LiTi3N2 (space group P63/mmc), double counting: following, bands: r2scan, kelvin: 600, wavelength: 633
functional: r²SCAN+DMFT at 600 K with no U on the anions
band gap in the paramagnetic state (DMFT optics): 0.0 eV
633 nm optical reflectivity within DMFT: 56 %
DMFT absorption coefficient at 633 nm: 65.1 per μm
DMFT optical spectral weight below 0.5 eV relative to band theory: 100 %
α_sol (flat metal surface, DMFT): 41 %
visible light transmittance of a 10 nm film (DMFT): 27.9 %

KRb3Pt2H4 (space group P-4m2)
functional: PBEsol
computed E_gap: 1.78 eV

Cu3Sn (space group Pm-3m)
functional: vdW-DF-cx
computed E_gap: 0.00 eV
expt.: Cu3Sn (Cmcm): band gap = 0 eV (metallic, no gap)

HfPbGe2O8 (space group Cmm2)
functional: r2SCAN
lowest Γ-point phonon frequency excluding acoustic modes (imaginary reported as negative): 92.98 cm^-1
mean phonon thermal conductivity κ_ph at a temperature of 300 K: 10.29 W m-1 K-1
Tr(κ_L)/3 at room temperature with zero isotopic mass variance: 10.38 W m-1 K-1

Pb2Sn2MgSe5 (space group R3m)
functional: PBEsol
mean atomic volume: 26.0 A^3/atom

Co4InO8 (space group F-43m)
functional: r²SCAN+U
compression modulus: 164 GPa

Sr6GeO8 (space group Fm-3m)
functional: r2SCAN
energy spacing of the two uppermost valence bands: 0.00 eV

Li2PaI6 (space group P-31c)
functional: r²SCAN+rVV10
magnetic moment: 0.00 μ_B/atom